## chalcopyrite AgAlSe2 [I-42d], +1.6% uniaxial strain along [110], other dimensions held
MS2 results
calculated smallest direct gap: 1.625 eV
expt.: unstrained AgAlSe2 (I-42d): band gap 2.55 eV

## tetragonal Ag2MgGeSe4 [I-4], hole transport
r2SCAN with spin–orbit coupling results
remark: The undoped crystal's own electrons and holes change the coefficient by 10 μV/K or more up to 10¹⁸ per cm³ at 900 K, and the second set's often at heavier doping and lower temperature too. Those values hang on the gap, and on giving electrons and holes the same relaxation time. r2SCAN usually makes a gap too narrow. HSE06 gives these bands a gap of 1.54 eV
highest power factor over relaxation time (300 K): 15 ×10¹⁰ W/(m K² s)
highest power factor over relaxation time (600 K): 32 ×10¹⁰ W/(m K² s)
highest power factor over relaxation time (900 K): 42 ×10¹⁰ W/(m K² s)

## tetragonal Ba3MnS5 [I4/mcm], 300 K
r2SCAN+rVV10 results
frequency below which heat is carried in 100 nm grains (50%): 39 cm-1
frequency below which heat is carried in 100 nm grains (90%): 133 cm-1

## Ti3Nb2Pd [P4/mmm]
PBEsol results
volume: 16.2 Å³/atom

## Cu7Co [I4/mmm]
BEEF-vdW results
remark: doubtful: it includes the strain energy of another functional's geometry
formation energy: 0.11 eV/atom

## hexagonal SrZnGe [P6_3/mmc]
r2SCAN results
plasma frequency: 2.19 eV
rms Fermi velocity: 4.51 ×10⁵ m/s
resistivity times mean free path: 50.8 ×10⁻¹⁶ Ω m²
lowest plasma frequency: 1.50 eV
highest plasma frequency: 2.46 eV
resistivity times mean free path along best axis: 42.9 ×10⁻¹⁶ Ω m²

## tetragonal YNbO4 [I41/a], Co on Nb's site
r2SCAN with HSE06 band edges results
remark: further charges may be stable
emission width at 300 K (electron capture at charge -1): 0.62 eV

## rhombohedral Hf5B2CTe2 [R-3m]
a learned potential, harmonic, on a structure that the potential relaxed and DFT didn't results
lowest optical phonon at Γ (negative if imaginary) by a learned potential: 58 cm⁻¹
highest phonon at Γ without the LO shift by a learned potential: 562 cm⁻¹
lowest phonon among the waves that double the cell (negative if imaginary) by a learned potential: 33 cm⁻¹
most imaginary phonon (negative, or 0 if there is none) by a learned potential: 0 cm⁻¹
top of the phonon spectrum by a learned potential: 605 cm⁻¹
mean phonon frequency by a learned potential: 253 cm⁻¹